DFT results

orthorhombic PbB4O7 in Pmn21, No. 31, Cl on the O site, 2a site, fractional coordinates 0, 0.76, 0.39, growth limit where the defect forms most readily
functional: r2SCAN with HSE06 band edges
remark: further charges may be stable
energy of formation for net charge +1 with the electron chemical potential at the VBM: 0.21 eV
energy of formation for net charge 0 with the electron chemical potential at the VBM: 5.38 eV
energy of formation for net charge -1 with the electron chemical potential at the VBM: 11.20 eV

orthorhombic Ca2SnO4 (111) surface in Pbam, No. 55
functional: r²SCAN
VBM depth below vacuum: 5.02 eV

SrMnO(BO3) in Pnma
functional: r2SCAN+U
average net Bader charge per Sr atom: 1.65 e
average net Bader charge per Mn atom: 1.83 e
average net Bader charge per B atom: 2.40 e
average net Bader charge per O atom: -1.47 e

orthorhombic In3P2As in Pmm2, No. 25
functional: GGA-PBEsol
calculated minimum direct band gap: 0.201 eV

orthorhombic Mg13In3 in Amm2, No. 38
functional: r²SCAN
V/N: 22.7 A^3/atom

triclinic Y4Al4O11 in P1, No. 1
functional: r²SCAN
upper limit of the energy barrier to polarisation reversal: 97.0 meV atom⁻¹
upper limit on the depth of the polar energy well: 97.0 meV atom⁻¹
upper limit on the intrinsic ferroelectric switching field E_sw: 2768 MV/cm
energy difference ΔE (non-polar reference minus polar structure): 97.0 meV atom⁻¹

monoclinic BaC2S2O6F6 in C2/c, No. 15
functional: HSE
calculated bandgap: 8.53 eV

Ba2Zn4Ga in P21/m
functional: r²SCAN
11 component of the elastic stiffness tensor in Voigt notation: 47.5 GPa
12 component of the elastic stiffness tensor in Voigt notation: 32.9 GPa
13 component of the elastic stiffness tensor in Voigt notation: 17.4 GPa
22 component of the elastic stiffness tensor in Voigt notation: 51.4 GPa
23 component of the elastic stiffness tensor in Voigt notation: 23.0 GPa
33 component of the elastic stiffness tensor in Voigt notation: 61.7 GPa

Mo4GaSiC2 in P-6m2
functional: GGA-PBEsol
V/N: 12.8 A^3/atom

Pm-3m MgAg(110) on I41/amd TiO2(101)
functional: r2SCAN+rVV10
remark: this method failed a lab check: work of separation
work of interfacial separation: 1.30 J/m^2

orthorhombic SnP4O12 in Pbcn, No. 60
functional: r²SCAN
ΔE_f: -2.17 eV atom⁻¹

monoclinic SrCa2Ga2 in C2/m, No. 12
functional: r²SCAN
V/N: 32.1 A^3/atom

tetragonal BaRhZnIn2 in P4/mmm, No. 123
functional: r²SCAN
imaginary part of the dielectric constant due to interband transitions at 0.5 eV: 4.7
imaginary part of the dielectric constant due to interband transitions at 0.75 eV: 6.0
imaginary part of the dielectric constant due to interband transitions at 1 eV: 11
imaginary part of the dielectric constant due to interband transitions at 1.25 eV: 16
imaginary part of the dielectric constant due to interband transitions at 1.5 eV: 19
imaginary part of the dielectric constant due to interband transitions at 2 eV: 17

trigonal ScIn3O3 in P-3m1, No. 164
functional: r²SCAN
density: 6.24 g/cm³
energy relative to competing phases: 63 meV atom⁻¹
crystal binding energy relative to isolated atoms: 4.80 eV atom⁻¹
DOS at E_F: 0.16 per eV per atom

cubic Ba2NiWO6 in Fm-3m, No. 225
functional: G0W0 from HSE06
minimum direct quasiparticle gap within a single spin channel (G_0W_0, HSE06 starting point): 5.03 eV
exchange splitting of the conduction band minimum from G0W0 on top of HSE06: 0.00 eV
G₀W₀(HSE06) fundamental gap: 5.01 eV
valence band edge spin splitting (HSE06+G0W0): 0.00 eV
expt.: band gap 3.2 eV (powder, UV-visible diffuse reflectance)

orthorhombic HfWO4 in Cmmm, No. 65
functional: r2SCAN+U and HSE06
high-frequency dielectric constant: 5.17
ε_0 − ε_∞: 16.6
refr. index: 2.27
optical reflectivity at photon energies below E_g: 0.151
optical polarizability: 10.2 Å³ per formula unit

YHf2In4 in I4/mmm
functional: r²SCAN
per-atom electron population of the occupied Y(4d) states: 2.0
centroid of the occupied Y 4d PDOS (E_F = 0): -1.78 eV
per-atom electron population of the occupied Hf(5d) states: 3.1
centroid of the occupied Hf 5d PDOS (E_F = 0): -1.73 eV
per-atom electron population of the occupied In(5s) states: 1.0
centroid of the occupied In 5s PDOS (E_F = 0): -6.11 eV

C8H10Cl2N6Zn in C2/c
functional: r2SCAN+rVV10
density: 1.87 g/cm³

monoclinic Sr3CaHf4O12 in Pm, No. 6, Al on the Hf site, Wyck. 2c, x/a = 0.99, y/b = 0.25, z/c = 0.47
functional: r2SCAN with HSE06 band edges
(0/-1) level relative to the valence band maximum: 1.18 eV
(0/-1) level's depth below the conduction band minimum: 4.72 eV

orthorhombic SrTeSe2 in Cmc21, No. 36
functional: r2SCAN+rVV10
calculated lowest direct energy gap with spin–orbit effects: 0.61 eV

monoclinic TlMnVCl6 in C2, No. 5
functional: r2SCAN+U+rVV10
net magnetization: 0.33 T

Ge2VO6 in P21/c
functional: r2SCAN+U
opposite-spin valence band edge below the VBM: 1.50 eV
opposite-spin CBM relative to the overall CBM: 0.71 eV

glassy Co71Y11P18
functional: r²SCAN
remark: a learned potential made the glass
harmonic heat capacity at 100 K: 0.235 J g⁻¹ K⁻¹
harmonic heat capacity at 150 K: 0.316 J g⁻¹ K⁻¹
harmonic heat capacity at 200 K: 0.359 J g⁻¹ K⁻¹
harmonic heat capacity at 250 K: 0.383 J g⁻¹ K⁻¹
harmonic heat capacity at 300 K: 0.398 J g⁻¹ K⁻¹
harmonic heat capacity at 400 K: 0.413 J g⁻¹ K⁻¹

rhombohedral SrMn(CO3)2 in R-3, No. 148
functional: r2SCAN+U
energy above hull (E_hull): 19 meV atom⁻¹
density: 3.59 g/cm³